Simulation summary

| crystal | space group | system | experiment | functional | remark | result |
|---|---|---|---|---|---|---|
| tetragonal BaEu4La | #123 | - | - | HSEsol | - | net magnetic moment μ 5.1 Bohr magnetons per atom |
| α-aluminium trifluoride | - | - | - | r2SCAN+D3(BJ)-ATM | - | maximum phonon frequency at Γ (simulation cell) 700.1 cm-1 |
| hexagonal Mg3N2 (trimagnesium dinitride) | #194 | substitutional S on the N site (5-fold site), substituted fraction x = 1/28 | undoped Mg3N2 (Ia-3): band gap 2.8 eV | mTASK | - | calculated largest spacing between adjacent energy levels near the Fermi level 2.631 eV; calculated HOMO-LUMO energy gap ΔEHL 0.000 eV |
| triclinic Rb2ZnPu3O12 | #2 | - | - | r2SCAN+U | - | unsigned quadrupole coupling constant (QCC) of Zn 4.48 MHz; highest nuclear quadrupole resonance frequency of zinc 1.24 MHz |
| trigonal Sn2Sb2Te4S | #164 | - | - | HSE06+SOC | - | 300 K conductivity-to-relaxation-time ratio (undoped) 0.040 ×10¹⁸ per Ω m s; 600 K conductivity-to-relaxation-time ratio (undoped) 0.39 ×10¹⁸ per Ω m s; 900 K conductivity-to-relaxation-time ratio (undoped) 1.5 ×10¹⁸ per Ω m s |
| triclinic ordered Hf0.75Zr0.25O2 | #2 | - | - | r2SCAN shifted to the HSE06 gap | - | lowest photon energy with direct absorption coefficient α_dir ≥ 1 μm⁻¹ 5.60 eV; calculated absorption onset relative to the band gap 0.08 eV; lowest photon energy with direct absorption coefficient α_dir ≥ 10 μm⁻¹ 6.33 eV; absorption coefficient at 589 nm from direct transitions 0.00 per μm; ideal solar conversion efficiency of a 0.5 micron thick PV cell without phonon-assisted absorption 0.0 % |
| Y4AsSb2Se | Imma | Imma order with 46% unlike pairs | - | HISS | doubtful: it includes the strain energy of another functional's geometry | energy relative to the ordered P2/m structure -0.260 meV per atom |
| rhombohedral ordered Cd0.125Hg0.5Zn0.375Te | #160 | - | - | PET-OMat-S (machine-learned potential) | - | c44 14.22 GPa; Poisson's ratio from the Hill-averaged bulk and shear moduli 0.309; longitudinal wave speed cL in a polycrystal 2.958 km s⁻¹; vt (polycrystal) 1.555 km s⁻¹; Debye temperature (elastic) 159.7 K |
| Sr3AgIn | Cmcm | - | - | r²SCAN | - | 4d-projected electron count per Ag site in the occupied bands 9.9; silver 4d band centre (filled states only, Fermi level at zero) -4.53 eV; 5s-projected electron count per In site in the occupied bands 1.7; indium 5s band centre (filled states only, Fermi level at zero) -5.12 eV; 5p-projected electron count per In site in the occupied bands 3.4; indium 5p band centre (filled states only, Fermi level at zero) -0.93 eV |
| rhombohedral ordered AlP0.2As0.6Sb0.2 | #160 | - | - | r²SCAN | - | lowest zone-center optical phonon frequency (negative if imaginary) 48.27 cm-1; lattice thermal conductivity at room temperature, averaged over x, y and z 38.19 W/m-K; 300 K lattice thermal conductivity (LTC) transverse to the c axis 46.11 W/m-K; κl,avg (300 K, no isotope scattering) 38.50 W/m-K |
| triclinic C12H18N8O2 | #2 | - | - | r2SCAN+rVV10 | - | energy above hull (E_hull) 170 meV per atom; E_coh per atom 4.65 eV atom⁻¹; density 1.42 g cm⁻³ |
| rhombohedral ScInSe2 | #160 | substitutional F on the Se site, 3a site at x = 0, y = 0, z = 0.4, growth conditions giving the lowest defect formation energy | - | r2SCAN+rVV10 with HSE06 band edges | further charges may be stable | defect formation energy with EF halfway between the VBM and CBM 0.99 eV |
| Li2SiS3 | Cmc21 | at 6 GPa | - | GGA-PBEsol | - | static εr 7 |
| monoclinic Sr2DyNbO6 | #14 | antisite Dy on the Nb sublattice | - | r2SCAN with HSE06 band edges | further charges may be stable; 4f levels left out | (-1/0) level relative to the valence band maximum 1.19 eV; (-1/0) level's depth below the conduction band minimum 3.68 eV; (-2/-1) level relative to the valence band maximum 1.30 eV; (-2/-1) level's depth below the conduction band minimum 3.57 eV |
| cubic NiAlAs | #216 | - | - | r²SCAN | - | Ni 3d PDOS at EF (states/eV/Ni atom) 0.27; Al 3p PDOS at EF (states/eV/Al atom) 0.037; As 4s PDOS at EF (states/eV/As atom) 0.044; As 4p PDOS at EF (states/eV/As atom) 0.10 |
| tetragonal YbBi2O4Cl | #123 | - | - | HSE | - | calculated Eg (direct) 2.75 eV |
| monoclinic SrCa2PuSe4 | #10 | - | - | r2SCAN+rVV10 | - | net magnetic moment μ 0.7 Bohr magnetons per atom |
| Hf6O | R-3 | - | - | r²SCAN | - | plasma energy ħω_p 2.17 eV; root-mean-square Fermi velocity 3.81 ×10⁵ m/s; product of electrical resistivity ρ and carrier mean free path λ 40.6 ×10⁻¹⁶ Ω m²; minimum plasma frequency 2.02 eV; largest intraband plasma frequency 2.45 eV; ρλ product along the best axis 31.0 ×10⁻¹⁶ Ω m² |
| orthorhombic TlOBr | #59 | - | - | DSH | - | calculated minimum direct band gap 2.299 eV |
| tetragonal CdSiN2 (1 1 0) surface | #122 | slab thickness = 13.5 Å | - | GGA-PBEsol | - | E_vac − E_VBM 5.7 eV |
| tetragonal WMo14Cr | #123 | - | - | r²SCAN | - | calculated energy band gap 0.0 eV |
| monoclinic Sr2LaNbO6 | #12 | - | - | r²SCAN | - | ΔEf -3.3 eV atom⁻¹ |
| tetragonal Sc2ZrGaO | #123 | - | - | r²SCAN | - | unsigned quadrupole coupling constant (QCC) of Zr 9.95 MHz; highest nuclear quadrupole resonance frequency of zirconium 2.99 MHz; electric field gradient Vzz at Ga 2.30 ×10²¹ V/m²; η of the EFG at Ga 0.00; unsigned quadrupole coupling constant (QCC) of Ga 9.52 MHz; highest nuclear quadrupole resonance frequency of gallium 4.76 MHz |
| LiNbO3-type zinc tin trioxide | - | - | - | rigid-ion Morse (force field) | - | cell volume per atom 11 Å^3/atom |
| cubic VMnAl2 | #216 | - | - | r²SCAN | - | μ_V -2.04 μ_B; μ_Mn 2.84 μ_B |
| Hf3Zr2S4Se6 | - | Sb substituting for Hf (next to 6 Se) in a sheet, 1 in 6 | - | GGA-PBEsol | - | E_vac − EF 5.8 eV |
| Tl4GeS4 | Cc | - | volume 27.51 Å³/atom (diffraction) | r2SCAN+rVV10 | - | cell volume per atom 27 Å^3/atom |
| orthorhombic Sc4AsSe3 | #65 | under uniaxial strain of +3% in the [010] direction | - | r²SCAN | - | a-axis length 7.737 angstrom; unit-cell edge length b 11.29 angstrom; cell length c 3.847 angstrom; density 4.858 g cm⁻³; mean nearest-neighbour distance 2.706 angstrom; shortest bond length from Se to its first coordination sphere 2.731 angstrom |
| monoclinic Ta3As | #15 | - | - | r²SCAN | - | g(EF) 0.51 per eV per atom |
| rhombohedral LiGeF3 | #160 | - | - | PET-MAD-S 1.6 (machine-learned potential) | - | cell volume per atom 13 Å^3/atom |
| RuPd2Pt | P4mm | - | - | r²SCAN | - | bare intraband plasma frequency ħω_p 5.92 eV; minimum Drude plasma frequency over polarization directions 5.05 eV; LSPR quality factor −ε′/ε″ (λ = 633 nm) 0.96; absorptance averaged over the solar spectrum in the opaque limit 21 %; daylight transmission at 10 nm thickness 14 %; bandwidth of hyperbolic dispersion 0.00 eV |
| monoclinic C12H8AgN5O3 | #5 | - | - | HSE06+D3(BJ) | doubtful | mh* (harmonic average over directions) 4.148 m₀ |